DFT results

We ran GGA-PBEsol on Ni4AgSb [C2/m, monoclinic] and found that its calculated E_gap is 0.0 eV. When GdZnAsO [P4/nmm, tetragonal] is calculated with LC-ωPBE, the calculated E_gap is 6.2 eV. We ran r²SCANh on NaCu2VS4 [P-42m, tetragonal] (+2.4% [110] uniaxial strain, lateral dimensions fixed) and found that its calculated E_gap is 1.8 eV. We ran HSE on a PtAuCuIn(100) slab [I-4m2, tetragonal] (4.0 Å slab) and found that its calculated E_gap is 0.0 eV. When BaSn2P2 [P42mc] is calculated with HSE, the calculated E_gap is 1.4 eV. We ran DD-r²SCANH on Al2SiO4F2 [Pnma] and found that its calculated E_gap is 10.7 eV. When MnP-type IrSi [Pnma] is calculated with HSEsol, the calculated E_gap is 0.0 eV. When Cs2RuO3 [P-62c] is calculated with HSE, the calculated E_gap is 3.4 eV. We ran HSE on MgAl2GeN4 [I-42m, tetragonal] and found that its calculated E_gap is 4.7 eV. When CuAl0.5Ga0.5Te2 (alloy, I-42d) is measured, the band gap is 1.42 eV (nanostructure). When a random alloy of CuAl0.5Ga0.5Te2 [I-42d] is calculated with HSE, the calculated E_gap is 1.7 eV. When a LiSbS(010) slab [P21/m, monoclinic] (10.9 Å slab) is calculated with N12, the calculated E_gap is 0.0 eV. We ran r²SCAN on Y2Zr3O9 [P-1, triclinic] and found that its calculated E_gap is 4.3 eV.